DFT results

Crystal  Symmetry  System  Functional  Remark  Result  experimental value
CoPdNi₂N  P4/mmm, No. 123  -  PBEsol+SOC  not the ground state  density of states within about 0.4 eV of the Fermi energy 1.387 states/eV per atom; largest local spin magnetic moment μ_spin 1.384 Bohr magnetons; highest atom-resolved orbital moment mL in absolute value 0.122 Bohr magnetons  -
ordered SnS₁.₅Se₀.₅  P1̄, No. 2  under biaxial strain of -2.4% in the (001) plane  rev-vdW-DF2  doubtful  directionally averaged hole effective mass (harmonic mean) 0.617 mₑ  -
HfZrN2O  I4mm  -  HSE06  -  length of lattice vector a 3.985 Å; lattice parameter c 10.93 Å; density ρ 6.005 g cm⁻³; mean nearest-neighbour distance 2.019 Å; average nearest-neighbor distance around Zr (CN = 5) 2.111 Å  -
BaRuO4F  P-1  (001) surface, ending in O over F  r²SCAN  -  outward relaxation of surface O atoms relative to the slab center -0.15 Å  -
NaErO₂  C2/c, No. 15  erbium vacancy (V_Er), Wyck. 4e, frac. coords [0, 0.31, 0.25]  r2SCAN with HSE06 band edges  further charges may be stable  number of unpaired non-4f electrons (q = +2) 1; number of unpaired non-4f electrons (q = +1) 0.00; number of unpaired non-4f electrons (q = -2) 1; number of unpaired non-4f electrons (q = -3) 0.00  -
CeCoCl6  P-1  -  r2SCAN+U+rVV10  -  density-of-states mass of conduction electrons 34 mₑ; conduction-band effective DOS at 300 K 5e+21 cm^-3; energy difference from the first conduction band to the next with the same spin 0.05 eV; hole effective mass 4.3 mₑ; in-plane hole effective mass 3.5 mₑ; m*_DOS,h 8.7 mₑ  -
TaGaSeCl₄  C2, No. 5  -  rVV10  -  softest optical mode frequency at q = 0 (negative if unstable) 26.86 cm^-1  -
CdGaPSe  R3m  -  r²SCAN  -  bulk elastic modulus 66 GPa  -
CaEuBr₄  P2/m, No. 10  -  r2SCAN+rVV10  -  E_hull 37 meV per atom; crystal binding energy relative to isolated atoms 4.03 eV/atom; density ρ 4.19 g cm⁻³  -
Ba₄Nb₄O₁₁  P4/mmm, No. 123  -  r²SCAN  -  magnetic moment 0.00 μ_B/atom  -
CaNiO₂  P4/mmm, No. 123  -  HSE06  -  magnetic moment 0.00 μ_B/atom  -
LiHoGe  P6̄2m, No. 189  -  r²SCAN  -  L* 76; CIE a* 2; CIE b* -4; C*ab 4  -
RuSi2  Cmce  holes  HSE06+SOC  -  thermoelectric power (TEP) at 900 K with doping of 1e+18 per cubic centimetre 473 uV/K; thermoelectric power (TEP) at 900 K with doping of 1e+19 per cubic centimetre 287 uV/K; thermoelectric power (TEP) at 900 K with doping of 1e+20 per cubic centimetre 170 uV/K; thermoelectric power (TEP) at 900 K with doping of 1e+21 per cubic centimetre 107 uV/K  -
NiRh₂Sn₄  C2/m, No. 12  -  r²SCAN  -  L* 78; CIE a* 1; CIE b* 4; C*ab 4  -
In4AlP4Sb  Imm2  at 4 GPa  GFN1-xTB (tight binding)  -  atomic volume 25.1 A^3/atom  -
KHg(CN)₂I  Cmcm, No. 63  -  r2SCAN+rVV10  -  first-neighbor distance r(C–N) 1.16 Å; first-neighbor distance r(Hg–C) 2.04 Å; first-neighbor distance r(K–N) 2.92 Å; first-neighbor distance r(Hg–I) 3.35 Å  -
V₃C₂  Cmcm, No. 63  -  r²SCAN  metallic, and in good metals electrons carry most of the heat  B/G ratio 1.67; longitudinal speed of sound 9.25 km s⁻¹; transverse sound velocity 5.34 km s⁻¹; mean acoustic wave velocity 5.93 km s⁻¹; Debye temperature TD 827 K; glass limit of κ_lat 2.4 W m⁻¹ K⁻¹  -
KHC₄O₄F₂  Pbcm, No. 57  -  r2SCAN+rVV10  -  per-atom electron population of the occupied O(2p) states 4.7; occupied O 2p band centre relative to the VBM -2.73 eV; per-atom electron population of the occupied F(2p) states 5.3; occupied F 2p band centre relative to the VBM -5.47 eV  -
CuMgScS₃  P2₁/m, No. 11  -  r²SCAN  -  density-of-states mass of conduction electrons 0.82 mₑ; conduction-band effective DOS at 300 K 1.9e+19 cm^-3; energy separation between the two lowest conduction bands 0.32 eV; hole effective mass 0.89 mₑ; m*_DOS,h 2.4 mₑ; effective density of states in the valence band at 300 K 9.3e+19 cm^-3  -
Ca₄Mn₃RuSi₄  P4̄m2, No. 115  -  r²SCAN  -  atomic volume 20.2 A^3/atom  -
melt-quenched amorphous GeAsTeSe (atomic ratio Ge:As:Te:Se = 24:41:27:8)  -  -  r2SCAN+rVV10  a learned potential made the glass  density ρ 5.02 g cm⁻³  -
FeIn₂Te₃Se  P1, No. 1  -  r2SCAN+rVV10  -  avg. Bader charge (Fe) 0.79 e; avg. Bader charge (In) 0.87 e; avg. Bader charge (Te) -0.57 e; avg. Bader charge (Se) -0.81 e  -
EuBi₂O₄Cl  P4/mmm, No. 123  -  r²SCAN  -  atomic volume 17.1 A^3/atom  volume = 16.82 Å³/atom (diffraction)
Fe4OF7  Cmc21  -  r2SCAN+U  -  per-atom electron population of the occupied Fe(3d) states 6.0; occupied Fe 3d band centre relative to the VBM -4.18 eV; per-atom electron population of the occupied O(2p) states 5.2; occupied O 2p band centre relative to the VBM -3.61 eV; per-atom electron population of the occupied F(2p) states 5.7; occupied F 2p band centre relative to the VBM -5.63 eV  -
Al₀.₆Sc₀.₄O₁.₅/GaN  -  -  r2SCAN with hybrid band edges  a learned potential made the glass  valence band offset of the semiconductor with respect to the insulator 1.214 eV  -
Fe3CoAl4  P1  -  r2SCAN+DMFT at 600 K with a fixed double counting, paramagnetic  -  band gap of the paramagnetic state from DMFT 0.0 eV; largest equal-time local moment ⟨m_z²⟩^(1/2) from dynamical mean-field theory (DMFT) 2.05 Bohr magnetons; largest long-lived local moment of the paramagnet along a single axis from dynamical mean-field theory 1.32 Bohr magnetons  -
LaHfCuAs₃  P2₁/m, No. 11  -  r²SCAN  -  per-atom electron population of the occupied As(4s) states 1.6; centre of gravity of the occupied As 4s states with respect to the Fermi energy -10.52 eV; per-atom electron population of the occupied As(4p) states 3.8; centre of gravity of the occupied As 4p states with respect to the Fermi energy -2.44 eV  -
BiMnTeO6  P21/c  -  r2SCAN+U  -  largest on-site spin moment (sphere-integrated) 3.32 Bohr magnetons; stabilization energy of the best altermagnetic state over the best competing magnetic state -0.9 meV per magnetic atom  -
La4N2Te2S  C2/m  -  HSE06+SOC  -  S (undoped, highest-σ direction, 600 K) -804 uV/K; S (undoped, highest-σ direction, 900 K) -496 uV/K; undoped Seebeck coefficient along the second-best conducting direction at 600 K 1013 uV/K; undoped Seebeck coefficient along the second-best conducting direction at 900 K 725 uV/K; intrinsic thermopower along the third most conductive direction at 600 K 54 uV/K; intrinsic thermopower along the third most conductive direction at 900 K 48 uV/K  -
melt-quenched amorphous Al₂₂.₅P₆.₃B₅.₂Si₃O₆₃.₁  -  -  r2SCAN+rVV10  a learned potential made the glass  Cahill-Watson-Pohl minimum thermal conductivity at T = 300 K 1.3 W m⁻¹ K⁻¹; Cahill–Pohl κ_min in the high-temperature limit 1.7 W m⁻¹ K⁻¹; compressional wave velocity 7.14 km s⁻¹; shear-wave velocity VS 4.05 km s⁻¹  -
NbTe  P6̄m2, No. 187  -  LDA  without LO-TO splitting  ω_max(Γ) 243 cm^-1  -
BaSi4O9  P321  -  r²SCAN  -  compressive thermal stress along a per unit temperature rise in a fixed cell at 300 K 1.7 MPa/K; thermal pressure slope ∂Pth/∂T along b at 300 K 1.7 MPa/K; thermal pressure coefficient along the c axis at 300 K 1.6 MPa/K  -